DFT results

With r²SCAN, we obtain for TiZn2 [Fd-3m] a volume of 15 Å³ per atom. Measurements on TiZn2 (P63/mmc) find a volume of 15.19 Å³/atom (diffraction).
With AM05, we obtain for Cu5Sn [R32] a volume of 13 Å³ per atom.
Calculations on Y2Pd3Ag4 [C2/m] with r²SCAN yield a volume of 18 Å³ per atom.
Calculations on In4Te3Se [Pmn2_1] with r2SCAN+rVV10 yield a volume of 37 Å³ per atom.
Calculations on In2B2P3As [R3m] with GGA-PBEsol yield a volume of 18 Å³ per atom.
Calculations on Mg2Si2PSbAs2 [C2] ((001)-plane biaxial strain: +3%) with GGA-PBEsol yield a volume of 25 Å³ per atom.
With r²SCAN, we obtain for Ca2YVO6 [P2_1/c] a volume of 12 Å³ per atom.
With r2SCAN+U, we obtain for Ni2CrTi3(PO4)6 [R3] a volume of 12 Å³ per atom.
Calculations on K5Ag8ScF32 [P422] with r²SCAN yield a volume of 16 Å³ per atom.
With r²SCAN, we obtain for LaPd4Zn [Cmmm] (-3% biaxial strain in the (100) plane) a volume of 18 Å³ per atom.
With r²SCAN, we obtain for Mg3HgS2Se2 [R3m] a volume of 25 Å³ per atom.
With rVV10, we obtain for Te2AsPI2 [Pm] a volume of 32 Å³ per atom.